KErO2 (R-3m) / r2SCAN / isochoric heat capacity C_V at T = 50 K 17.6 J/(mol K) / isochoric heat capacity C_V at T = 100 K 43.2 J/(mol K) / isochoric heat capacity C_V at T = 200 K 73.6 J/(mol K) / isochoric heat capacity C_V at T = 298 K 85.6 J/(mol K) / isochoric heat capacity C_V at T = 600 K 96.0 J/(mol K) / isochoric heat capacity C_V at T = 1000 K 98.4 J/(mol K)
C2H6ClCuSe (P2_1/c) / r²SCAN+rVV10 / isochoric heat capacity C_V at T = 50 K 44 J/(mol K) / isochoric heat capacity C_V at T = 100 K 84 J/(mol K) / isochoric heat capacity C_V at T = 200 K 118 J/(mol K) / isochoric heat capacity C_V at T = 298 K 138 J/(mol K) / isochoric heat capacity C_V at T = 600 K 183 J/(mol K) / isochoric heat capacity C_V at T = 1000 K 216 J/(mol K)
BaGa2SiO6 (C2/c) / r2SCAN / isochoric heat capacity C_V at T = 50 K 38 J/(mol K) / isochoric heat capacity C_V at T = 100 K 84 J/(mol K) / isochoric heat capacity C_V at T = 200 K 146 J/(mol K) / isochoric heat capacity C_V at T = 298 K 181 J/(mol K) / isochoric heat capacity C_V at T = 600 K 225 J/(mol K) / isochoric heat capacity C_V at T = 1000 K 239 J/(mol K)
perovskite PrRhO3 / r2SCAN / isochoric heat capacity C_V at T = 50 K 15.5 J/(mol K) / isochoric heat capacity C_V at T = 100 K 42.0 J/(mol K) / isochoric heat capacity C_V at T = 200 K 79.5 J/(mol K) / isochoric heat capacity C_V at T = 298 K 99.0 J/(mol K) / isochoric heat capacity C_V at T = 600 K 117.0 J/(mol K) / isochoric heat capacity C_V at T = 1000 K 122.0 J/(mol K)
MgMn2S4 (P2/m) / r2SCAN / isochoric heat capacity C_V at T = 50 K 34.3 J/(mol K) / isochoric heat capacity C_V at T = 100 K 85.4 J/(mol K) / isochoric heat capacity C_V at T = 200 K 139.3 J/(mol K) / isochoric heat capacity C_V at T = 298 K 156.8 J/(mol K) / isochoric heat capacity C_V at T = 600 K 170.1 J/(mol K) / isochoric heat capacity C_V at T = 1000 K 172.9 J/(mol K)
orthorhombic digallium triselenide (Ga2Se3) (Imm2) / r²SCAN+rVV10 / isochoric heat capacity C_V at T = 50 K 42.5 J/(mol K) / isochoric heat capacity C_V at T = 100 K 80.5 J/(mol K) / isochoric heat capacity C_V at T = 200 K 109.5 J/(mol K) / isochoric heat capacity C_V at T = 298 K 117.5 J/(mol K) / isochoric heat capacity C_V at T = 600 K 123.0 J/(mol K) / isochoric heat capacity C_V at T = 1000 K 124.0 J/(mol K); vs experiment: Ga2Se3 (cubic zinc blende with disordered cation vacancies, F-43m): heat capacity 120.6 J/(mol K) (powder, 298 K, Tian-Calvet and relaxation calorimetry)
MoP (molybdenum phosphide) (I4_1md) / r2SCAN / isochoric heat capacity C_V at T = 50 K 4.6 J/(mol K) / isochoric heat capacity C_V at T = 100 K 18.2 J/(mol K) / isochoric heat capacity C_V at T = 200 K 35.8 J/(mol K) / isochoric heat capacity C_V at T = 298 K 42.6 J/(mol K) / isochoric heat capacity C_V at T = 600 K 47.8 J/(mol K) / isochoric heat capacity C_V at T = 1000 K 49.2 J/(mol K)
ZnAlCrO4 (Imma) / r²SCAN+U / isochoric heat capacity C_V at T = 50 K 8.4 J/(mol K) / isochoric heat capacity C_V at T = 100 K 33.6 J/(mol K) / isochoric heat capacity C_V at T = 200 K 87.5 J/(mol K) / isochoric heat capacity C_V at T = 298 K 121.8 J/(mol K) / isochoric heat capacity C_V at T = 600 K 158.2 J/(mol K) / isochoric heat capacity C_V at T = 1000 K 168.7 J/(mol K)
CaY2ZrO6 (R3) / r2SCAN / isochoric heat capacity C_V at T = 50 K 24 J/(mol K) / isochoric heat capacity C_V at T = 100 K 79 J/(mol K) / isochoric heat capacity C_V at T = 200 K 161 J/(mol K) / isochoric heat capacity C_V at T = 298 K 200 J/(mol K) / isochoric heat capacity C_V at T = 600 K 235 J/(mol K) / isochoric heat capacity C_V at T = 1000 K 244 J/(mol K)
Ba2MgH6 (P-3m1) / r2SCAN / isochoric heat capacity C_V at T = 50 K 32.4 J/(mol K) / isochoric heat capacity C_V at T = 100 K 55.8 J/(mol K) / isochoric heat capacity C_V at T = 200 K 88.2 J/(mol K) / isochoric heat capacity C_V at T = 298 K 121.5 J/(mol K) / isochoric heat capacity C_V at T = 600 K 182.7 J/(mol K) / isochoric heat capacity C_V at T = 1000 K 207.0 J/(mol K)
Ag3GeP7 (P21/m) / r2SCAN / isochoric heat capacity C_V at T = 50 K 68 J/(mol K) / isochoric heat capacity C_V at T = 100 K 135 J/(mol K) / isochoric heat capacity C_V at T = 200 K 210 J/(mol K) / isochoric heat capacity C_V at T = 298 K 240 J/(mol K) / isochoric heat capacity C_V at T = 600 K 265 J/(mol K) / isochoric heat capacity C_V at T = 1000 K 271 J/(mol K)
K5AuO2I2 (Pbam) / r²SCAN+rVV10 / isochoric heat capacity C_V at T = 50 K 109 J/(mol K) / isochoric heat capacity C_V at T = 100 K 179 J/(mol K) / isochoric heat capacity C_V at T = 200 K 221 J/(mol K) / isochoric heat capacity C_V at T = 298 K 234 J/(mol K) / isochoric heat capacity C_V at T = 600 K 245 J/(mol K) / isochoric heat capacity C_V at T = 1000 K 248 J/(mol K)
antiferroelectric orthorhombic lead hafnate (PbHfO3) / r2SCAN / isochoric heat capacity C_V at T = 50 K 31.0 J/(mol K) / isochoric heat capacity C_V at T = 100 K 59.0 J/(mol K) / isochoric heat capacity C_V at T = 200 K 90.0 J/(mol K) / isochoric heat capacity C_V at T = 298 K 104.5 J/(mol K) / isochoric heat capacity C_V at T = 600 K 118.5 J/(mol K) / isochoric heat capacity C_V at T = 1000 K 122.5 J/(mol K)
Ag2MgGeSe4 (I-4) / r²SCAN+rVV10 / isochoric heat capacity C_V at T = 50 K 81.6 J/(mol K) / isochoric heat capacity C_V at T = 100 K 136.8 J/(mol K) / isochoric heat capacity C_V at T = 200 K 177.6 J/(mol K) / isochoric heat capacity C_V at T = 298 K 188.8 J/(mol K) / isochoric heat capacity C_V at T = 600 K 196.8 J/(mol K) / isochoric heat capacity C_V at T = 1000 K 198.4 J/(mol K)
TiMnCoSn (F-43m) / r2SCAN / isochoric heat capacity C_V at T = 50 K 29.6 J/(mol K) / isochoric heat capacity C_V at T = 100 K 65.2 J/(mol K) / isochoric heat capacity C_V at T = 200 K 88.4 J/(mol K) / isochoric heat capacity C_V at T = 298 K 94.4 J/(mol K) / isochoric heat capacity C_V at T = 600 K 98.4 J/(mol K) / isochoric heat capacity C_V at T = 1000 K 99.2 J/(mol K)
BaYCo2O5 (P1) / r²SCAN+U / isochoric heat capacity C_V at T = 50 K 33.3 J/(mol K) / isochoric heat capacity C_V at T = 100 K 89.1 J/(mol K) / isochoric heat capacity C_V at T = 200 K 156.6 J/(mol K) / isochoric heat capacity C_V at T = 298 K 186.3 J/(mol K) / isochoric heat capacity C_V at T = 600 K 213.3 J/(mol K) / isochoric heat capacity C_V at T = 1000 K 220.5 J/(mol K)
Ag2ReCl6 (silver hexachlororhenate) (R-3) / r²SCAN+rVV10 / isochoric heat capacity C_V at T = 50 K 89.1 J/(mol K) / isochoric heat capacity C_V at T = 100 K 147.6 J/(mol K) / isochoric heat capacity C_V at T = 200 K 196.2 J/(mol K) / isochoric heat capacity C_V at T = 298 K 210.6 J/(mol K) / isochoric heat capacity C_V at T = 600 K 220.5 J/(mol K) / isochoric heat capacity C_V at T = 1000 K 223.2 J/(mol K)
BiMg2O2(PO4) (Pnma) / r2SCAN / isochoric heat capacity C_V at T = 50 K 29 J/(mol K) / isochoric heat capacity C_V at T = 100 K 69 J/(mol K) / isochoric heat capacity C_V at T = 200 K 136 J/(mol K) / isochoric heat capacity C_V at T = 298 K 175 J/(mol K) / isochoric heat capacity C_V at T = 600 K 223 J/(mol K) / isochoric heat capacity C_V at T = 1000 K 239 J/(mol K)
layered antiperovskite Li7O2Br3 / r2SCAN / isochoric heat capacity C_V at T = 50 K 55 J/(mol K) / isochoric heat capacity C_V at T = 100 K 125 J/(mol K) / isochoric heat capacity C_V at T = 200 K 214 J/(mol K) / isochoric heat capacity C_V at T = 298 K 252 J/(mol K) / isochoric heat capacity C_V at T = 600 K 286 J/(mol K) / isochoric heat capacity C_V at T = 1000 K 294 J/(mol K)
Cu3WO6 (Pa-3) / r2SCAN / isochoric heat capacity C_V at T = 50 K 37 J/(mol K) / isochoric heat capacity C_V at T = 100 K 86 J/(mol K) / isochoric heat capacity C_V at T = 200 K 155 J/(mol K) / isochoric heat capacity C_V at T = 298 K 192 J/(mol K) / isochoric heat capacity C_V at T = 600 K 231 J/(mol K) / isochoric heat capacity C_V at T = 1000 K 242 J/(mol K)
Pt3In2 (P6_3/mmc) / r2SCAN / isochoric heat capacity C_V at T = 50 K 57.5 J/(mol K) / isochoric heat capacity C_V at T = 100 K 98.0 J/(mol K) / isochoric heat capacity C_V at T = 200 K 117.0 J/(mol K) / isochoric heat capacity C_V at T = 298 K 121.0 J/(mol K) / isochoric heat capacity C_V at T = 600 K 124.0 J/(mol K) / isochoric heat capacity C_V at T = 1000 K 124.5 J/(mol K)
Mg6ZnCoO8 (P4/mmm) / r²SCAN+U / isochoric heat capacity C_V at T = 50 K 14 J/(mol K) / isochoric heat capacity C_V at T = 100 K 83 J/(mol K) / isochoric heat capacity C_V at T = 200 K 230 J/(mol K) / isochoric heat capacity C_V at T = 298 K 304 J/(mol K) / isochoric heat capacity C_V at T = 600 K 371 J/(mol K) / isochoric heat capacity C_V at T = 1000 K 389 J/(mol K)
CaZnPF (P4/nmm) / r2SCAN / isochoric heat capacity C_V at T = 50 K 18.8 J/(mol K) / isochoric heat capacity C_V at T = 100 K 50.8 J/(mol K) / isochoric heat capacity C_V at T = 200 K 81.2 J/(mol K) / isochoric heat capacity C_V at T = 298 K 90.4 J/(mol K) / isochoric heat capacity C_V at T = 600 K 97.2 J/(mol K) / isochoric heat capacity C_V at T = 1000 K 98.8 J/(mol K)
Zn3GaB6PO12 (R3m) / r2SCAN / isochoric heat capacity C_V at T = 50 K 32 J/(mol K) / isochoric heat capacity C_V at T = 100 K 106 J/(mol K) / isochoric heat capacity C_V at T = 200 K 228 J/(mol K) / isochoric heat capacity C_V at T = 298 K 327 J/(mol K) / isochoric heat capacity C_V at T = 600 K 476 J/(mol K) / isochoric heat capacity C_V at T = 1000 K 534 J/(mol K)
Rb3GaO3 (C2/m) / r2SCAN / isochoric heat capacity C_V at T = 50 K 60.2 J/(mol K) / isochoric heat capacity C_V at T = 100 K 101.5 J/(mol K) / isochoric heat capacity C_V at T = 200 K 137.2 J/(mol K) / isochoric heat capacity C_V at T = 298 K 153.3 J/(mol K) / isochoric heat capacity C_V at T = 600 K 168.0 J/(mol K) / isochoric heat capacity C_V at T = 1000 K 172.2 J/(mol K)
PtGeO4 (C2/m) / r²SCAN+rVV10 / isochoric heat capacity C_V at T = 50 K 12.0 J/(mol K) / isochoric heat capacity C_V at T = 100 K 31.2 J/(mol K) / isochoric heat capacity C_V at T = 200 K 73.8 J/(mol K) / isochoric heat capacity C_V at T = 298 K 103.2 J/(mol K) / isochoric heat capacity C_V at T = 600 K 135.0 J/(mol K) / isochoric heat capacity C_V at T = 1000 K 144.0 J/(mol K)
hexagonal gadox (Gd2O2S) (P-3m1) / r2SCAN / isochoric heat capacity C_V at T = 50 K 21.0 J/(mol K) / isochoric heat capacity C_V at T = 100 K 54.0 J/(mol K) / isochoric heat capacity C_V at T = 200 K 91.5 J/(mol K) / isochoric heat capacity C_V at T = 298 K 107.0 J/(mol K) / isochoric heat capacity C_V at T = 600 K 120.0 J/(mol K) / isochoric heat capacity C_V at T = 1000 K 123.0 J/(mol K)
Tb4FeGa6Ge6 (Im-3m) / r2SCAN / isochoric heat capacity C_V at T = 50 K 170 J/(mol K) / isochoric heat capacity C_V at T = 100 K 318 J/(mol K) / isochoric heat capacity C_V at T = 200 K 393 J/(mol K) / isochoric heat capacity C_V at T = 298 K 410 J/(mol K) / isochoric heat capacity C_V at T = 600 K 420 J/(mol K) / isochoric heat capacity C_V at T = 1000 K 423 J/(mol K)
NaCdSb (Pnma) / r²SCAN+rVV10 / isochoric heat capacity C_V at T = 50 K 38.1 J/(mol K) / isochoric heat capacity C_V at T = 100 K 61.2 J/(mol K) / isochoric heat capacity C_V at T = 200 K 70.8 J/(mol K) / isochoric heat capacity C_V at T = 298 K 72.9 J/(mol K) / isochoric heat capacity C_V at T = 600 K 74.4 J/(mol K) / isochoric heat capacity C_V at T = 1000 K 74.7 J/(mol K)
CuPSe (Pnma) / r2SCAN / isochoric heat capacity C_V at T = 50 K 19.5 J/(mol K) / isochoric heat capacity C_V at T = 100 K 42.6 J/(mol K) / isochoric heat capacity C_V at T = 200 K 62.1 J/(mol K) / isochoric heat capacity C_V at T = 298 K 68.4 J/(mol K) / isochoric heat capacity C_V at T = 600 K 73.2 J/(mol K) / isochoric heat capacity C_V at T = 1000 K 74.1 J/(mol K)
Rb2O2 (rubidium peroxide) (Immm) / r2SCAN / isochoric heat capacity C_V at T = 50 K 34.8 J/(mol K) / isochoric heat capacity C_V at T = 100 K 63.2 J/(mol K) / isochoric heat capacity C_V at T = 200 K 82.8 J/(mol K) / isochoric heat capacity C_V at T = 298 K 89.6 J/(mol K) / isochoric heat capacity C_V at T = 600 K 96.4 J/(mol K) / isochoric heat capacity C_V at T = 1000 K 98.4 J/(mol K)
RbSmP4O12 (C2/c) / r2SCAN / isochoric heat capacity C_V at T = 50 K 59 J/(mol K) / isochoric heat capacity C_V at T = 100 K 131 J/(mol K) / isochoric heat capacity C_V at T = 200 K 229 J/(mol K) / isochoric heat capacity C_V at T = 298 K 290 J/(mol K) / isochoric heat capacity C_V at T = 600 K 383 J/(mol K) / isochoric heat capacity C_V at T = 1000 K 421 J/(mol K)